Simulation summary

Compound; Symmetry; experiment; Theory; Remark; Formation energy [eV per atom]
In2GeTe4; C2/m; -; r2SCAN; doubtful: it includes the strain energy of another functional's geometry; -0.25
Fe8O9(OH)6; Pm; -; r2SCAN+U+rVV10; -; -1.50
hexagonal CaIn2; P6_3/mmc, No. 194; -; r2SCAN; -; -0.59
Co6ZnGaGe4; P6/mmm; -; AM05; doubtful: it includes the strain energy of another functional's geometry; -0.25
orthorhombic Au5Mn; Cmmm, No. 65; -; LDA; doubtful: it includes the strain energy of another functional's geometry; 0.09
orthorhombic Rh7Ru5; Cmmm, No. 65; -; r2SCAN; -; 0.03
rhombohedral CHf2Se; R-3m, No. 166; -; HSE06; doubtful: it includes the strain energy of another functional's geometry; -1.22
tetragonal CeRu2Si2; I4/mmm, No. 139; -; r2SCANh; -; -1.05
V3Mn4Ga; Pmmm; -; rVV10; doubtful; -0.24
anti-PbO-type cobalt(II) selenide; -; CoSe (P63/mmc): formation enthalpy = -14.6 kcal/mol (298 K); r2SCAN+rVV10; -; -0.20
cubic Al2OY6; Fm-3m, No. 225; -; r2SCAN; -; -0.86
B2 GaRh; Pm-3m, No. 221; formation enthalpy = -0.759 eV per atom (by direct synthesis calorimetry); PBEsol; -; -0.71